[experimental] C5H6O4N4 (P21/c, Z = 4, 200 K, diffraction): cell volume V = 780 Å³
[experimental] Ba2BiRuO6 (Cmcm, 80 atoms per cell, 293 K, diffraction): cell volume V = 1270 Å³
[experimental] TaPtSi (Pnma, 12 atoms per cell, powder XRD): cell volume V = 180 Å³
[experimental] Th3N4 (R-3m, hexagonal axes, Z = 3, diffraction): cell volume V = 356 Å³
[experimental] ZrO2 (P42/nmc, 6 atoms per cell, powder X-ray diffraction): cell volume V = 67 Å³
[experimental] MoBe2 (MgZn2 type, P63/mmc, 12 atoms per cell): cell volume V = 126 Å³